First-principles data

ZnBe3Te4 in P-43m, interstitial Be, in the growth that favours it most / r²SCAN with HSE06 band edges (remark: further charges may be stable) / energy of formation for net charge +2 with the electron chemical potential at the VBM 0.68 eV
Ga<sub>3</sub>PAsSb in Cm, no. 8, at the lattice parameters of In<sub>3</sub>PAsSb / r²SCAN / mean nearest-neighbor separation 2.606 Å / avg. NN distance at the Ga site (4 neighbors) 2.682 Å
PdLa<sub>2</sub>RaO<sub>5</sub> in P4/mbm, no. 127 / r²SCAN / average QTAIM atomic volume of Ra 26.2 Å³ / average QTAIM atomic volume of La 17.4 Å³ / average QTAIM atomic volume of Pd 16.9 Å³ / average QTAIM atomic volume of O 13.1 Å³
MgTe in P42/mnm / r²SCAN+rVV10 / density of states effective mass for electrons 0.21 m_e / effective conduction band density of states (300 K) 2.3e+18 cm⁻³ / gap to the next-higher conduction band 0.21 eV / hole effective mass 1.1 m_e / valence-band density-of-states effective mass 1.8 m_e / valence-band effective DOS at room temperature 5.8e+19 cm⁻³
Ru<sub>2</sub>MgSr<sub>3</sub>O<sub>9</sub> in P2<sub>1</sub>/c, no. 14 / r²SCAN / ΔH<sub>f</sub> -2.34 eV atom⁻¹
Nb5Ga3 in I4/mcm / optB86b-vdW / volume per atom 16.7 Å3/atom [experiment: volume = 16.78 Å³/atom (diffraction)]
CoTa<sub>2</sub>Si<sub>2</sub> in C2/m, no. 12 / r²SCAN / largest atomic magnetic moment 0.61 μ_B / volume magnetization μ<sub>0M</sub> 0.00 T / magnitude of the spin polarization at the Fermi level 0.00 % / energy advantage of parallel spin alignment over the best alternative arrangement -20 meV per magnetic atom
Zr<sub>3</sub>Np<sub>2</sub>CeN<sub>6</sub> in C2/m, no. 12 / HSE06 / computed band gap 0.00 eV
Pt<sub>6</sub>Ba<sub>2</sub>AsP in R-3m, no. 166 / r²SCAN / Ba 5d PDOS at E<sub>F</sub> (states/eV/Ba atom) 0.26 / Pt 5d PDOS at E<sub>F</sub> (states/eV/Pt atom) 0.37 / As 4s PDOS at E<sub>F</sub> (states/eV/As atom) 0.059 / As 4p PDOS at E<sub>F</sub> (states/eV/As atom) 0.51 / P 3p PDOS at E<sub>F</sub> (states/eV/P atom) 0.17
Al<sub>6</sub>Ga<sub>3</sub>Ba<sub>2</sub> in P-62m, no. 189 / r²SCAN / average QTAIM atomic volume of Ba 26.3 Å³ / average QTAIM atomic volume of Ga 29.0 Å³ / average QTAIM atomic volume of Al 17.9 Å³
Ag<sub>2</sub>Ca<sub>3</sub>Ge<sub>4</sub> in C2/m, no. 12, gallium replacing germanium (Ga<sub>Ge</sub>) (3-fold site), substituted fraction x = 1/12 / PET-OMat-S (machine-learned potential) / substitutional energy 0.05 eV
PtAl<sub>2</sub>SrO<sub>6</sub> in R-3, no. 148 / PBEsol / aggregate shear-wave velocity V<sub>S</sub> 3.287 km/s / elastic-constant Debye temperature T<sub>D</sub> 465.1 K
Fe<sub>2</sub>PbCl<sub>8</sub> in C2/m, no. 12 / HSE06 / highest Fe on-site moment magnitude within atom-centered spheres 3.91 μ_B / highest Cl on-site moment magnitude within atom-centered spheres 0.17 μ_B
NbTaGd<sub>2</sub>O<sub>8</sub> in P2, no. 3 / HSE06+BSE (remark: doubtful) / exciton binding energy (lowest direct state) 1.141 eV
Ga<sub>2</sub>CaAs<sub>2</sub> in P6<sub>3</sub>/mmc, no. 194, arsenic vacancy (V<sub>As</sub>), at the chemical potential limit most favorable to the defect / r²SCAN with HSE06 band edges / energy of formation for net charge -3 with the electron chemical potential at the VBM 2.73 eV
Cs<sub>2</sub>SiS<sub>3</sub> in C2/m, no. 12, +2% [100] uniaxial strain / EV93 (remark: doubtful) / reciprocal of the direction-averaged inverse hole effective mass 2.922 m_e
InCuPdRh in F-43m, no. 216, ruthenium replacing rhodium (Ru<sub>Rh</sub>), substituted fraction x = 1/8 / PET-OMAD-S (machine-learned potential) / substitutional energy 1.19 eV
C<sub>4</sub>H<sub>16</sub>Cl<sub>6</sub>N<sub>2</sub>Sn in Pnnm, no. 58 / r²SCAN+rVV10 / volume per atom 12.5 Å3/atom
cubic RuAl(110)/cubic PaN(110) stack / r²SCAN+rVV10 / W<sub>sep</sub> 3.55 J m-2 / shortest interatomic distance across the interface 2.27 Å / ΔΦ (RuAl relative to PaN) 2.02 eV
ReRbCl<sub>6</sub> in R-3, no. 148, -1% (10-10) biaxial strain / PBEsol / lowest zone-center optical phonon frequency (negative if imaginary) 40.43 cm⁻¹
BaAgGa2Ge in Imm2 / r²SCAN / EFG V<sub>zz</sub> (Ge) -5.53 ×10²¹ V/m² / asymmetry parameter of the electric field gradient at Ge 0.33 / absolute value of the nuclear quadrupole coupling constant of germanium 26.2 MHz / frequency of the uppermost Ge NQR line 4.33 MHz
VCdO<sub>3</sub> in Cmcm, no. 63 / LDA / largest local magnetic moment (spin contribution) 0.913 μ_B
AuNi<sub>2</sub>Fe in Pmmm, no. 47 / r²SCAN + SOC / magnetocrystalline anisotropy constant 0.70 MJ/m³ / magnetocrystalline energy 0.074 meV per magnetic atom / magnetic anisotropy field H<sub>K</sub> 1.7 T / hardness parameter κ 0.91 / upper limit of the energy product 212 kJ/m³ / spin part of the magnetisation 1.03 T
Ir<sub>6</sub>Ti<sub>4</sub>LaCa in I4/mmm, no. 139 / HSE06 / ΔH<sub>f</sub> -0.91 eV atom⁻¹